First-principles data

r²SCAN+rVV10 run on La4ZnTe3 (Cmmm, #65) finished: field gradient Vzz (Zn) = 3.62 ×10²¹ V/m², field gradient's asymmetry (Zn) = 0.50, quadrupole coupling size (Zn) = 10.7 MHz, highest NQR line (Zn) = 3.06 MHz
r²SCAN+rVV10 run on La2USe5 (Pnma) finished: electron mass (along b) = 1.1 m_e, electron mass (along a) = 2.9 m_e, electron mass (along c) = 3.8 m_e
r²SCAN shifted to the HSE06 gap run on Na3Ce2NpN6 (C2/m, #12) finished: refractive index at 589 nm (perpendicular to the ab plane) = 2.37, refractive index at 589 nm (along a) = 3.05, refractive index at 589 nm (along b) = 3.05
DFT (r2SCAN) run on MgPdZn4 (F-43m) finished: states at the Fermi level = 0.18 per eV per atom
DFT (r2SCAN) run on CaBiO3 (P21/c) finished: energy above hull = 20 meV/atom, cohesive energy = 4.57 eV/atom, density = 6.87 g/cm³, formation energy with spin-orbit coupling = -1.899 eV/atom
r²SCAN+rVV10 run on GeSi4As (R-3m, #166) finished: shear modulus = 52 GPa, Young's modulus = 126 GPa
hybrid DFT (HSE06) run on a-Zr2Al2O7, H interstitial, mean of the individual site values, E_F at the valence band top, Δμ = 0 relative to the H2 molecule (remark: this method failed its lab check; a learned potential made the glass; the carrier often lies away from the defect) finished: formation energy (charge 0) = 1.41 eV
DFT (r2SCAN) run on Ti3VSi4 (Pm, #6) finished: density = 4.46 g/cm³, energy above competing phases = 61 meV/atom, cohesive energy = 5.37 eV/atom, states at Fermi level = 0.52 per eV per atom
DFT (r2SCAN) run on LaCu4Al6 (P-6m2, #187) finished: unscreened plasma energy of free electrons = 4.39 eV, least unscreened plasma energy over polarisations = 3.79 eV, lowest plasmon = 15.13 eV, plasmonic quality −ε1/ε2 at 633 nm = 0.30, sunlight absorbed by an opaque piece = 34 %, daylight through a 10 nm film = 15 %
MACE-MPA-0 (machine-learned potential) run on Mg2Sn4S5Se (Pmm2, #25) finished: lowest optical phonon at the zone centre (negative if imaginary) = -98.93 cm⁻¹
DFT (PBE) run on Cu2NiSn (Fm-3m, #225) finished: energy of formation = 0.04 eV per atom [measured: Cu2NiSn (alloy, Fm-3m): formation enthalpy = -56.39 kJ/mol (298 K, tin solution drop calorimetry)]
DFT (r2SCAN) run on Ba2ZnAsBi (Cmc21) finished: calculated band gap = 0.00 eV
r²SCAN+rVV10 run on AsPO4 (R3, #146) finished: volume = 13.7 Å³ per atom [measured: AsPO4 (Pnma): volume = 12.71 Å³/atom (diffraction)]
SG4 run on Hf4RhZn (P4/mmm, #123) finished: density of states within about 0.2 eV of the Fermi level = 0.631 states/eV per atom
DFT (r2SCAN) run on copper(II) aluminate (CuAl2O4) (I41/amd, #141) finished: mean on site force constant (Cu) = 150 N/m, mean on site force constant (Al) = 319 N/m, mean on site force constant (O) = 262 N/m
DFT (r2SCAN) run on Si33C31 (Pm, #6) finished: energy of formation = -0.23 eV per atom